compound, source, cell volume V [Å³]
"Cs2HgCl4 (P212121, 28 atoms per cell, diffraction)", experimental, 1000